La₂C₃ (space group I-43d) / r²SCAN+rVV10 / magnetization M: 0.00 μ_B/atom
CuAu-ordered CuInS2 (space group P-4m2) / r2SCAN / ΔH_f: -0.64 eV/atom; vs experiment: CuInS2 (I-42d): formation enthalpy = -222 kJ/mol (from 902 to 1,110 K, by Knudsen-cell mass spectrometry)
InBP₂ (space group R3m) / PBE / ΔH_f: 0.15 eV/atom
sphalerite (ZnS) / HSEsol / calculated band gap E_g: 3.32 eV; vs experiment: band gap = 3.7 eV (295 K, optical transmission)
Ni₃MgK₄F₁₂ (space group Im-3m) / r2SCAN / magnetization M: 0.10 μ_B/atom
CrF₂ (space group Pbam) / r²SCAN+U / highest magnetic moment on any atom: 2.91 μB / saturation magnetic polarisation J_s: 0.00 T / magnetic energy difference ΔE = E_other − E_FM (lowest-energy other order): -118 meV per magnetic atom; vs experiment: CrF2 (distorted rutile, P21/c): ordered moment = 3.96 μB (for Cr)
HgSb₂ (space group P-3m1) / PBEsol with the coupling to phonons / γ: 4.31 mJ/(mol K²)
RuCoO₄ (space group Cmmm), double counting: fixed, kelvin: 600 / PBEsol+DMFT at 600 K with a fixed double counting / percentage of magnetic-ion-derived states at the poorer edge of the DMFT gap E_g, reported as 0 if E_g is zero or set by a wide band: 0.0 %